composition & method & volume of the conventional unit cell \\
\hline
CuBe (CsCl type, Pm-3m, Z = 1) & experiment & 19.57 Å³, or 9.79 Å³ per atom \\
TiSb (NiAs type, P63/mmc, Z = 2, 298 K) & experiment & 91.62 Å³, or 22.91 Å³ per atom \\
TbCo2Si2 (I4/mmm, Z = 2, polycrystal, neutron powder diffraction) & experiment & 147.1 Å³, or 14.71 Å³ per atom \\
Li2Pd (P6/mmm, 3 atoms per cell, diffraction) & experiment & 42.27 Å³, or 14.09 Å³ per atom \\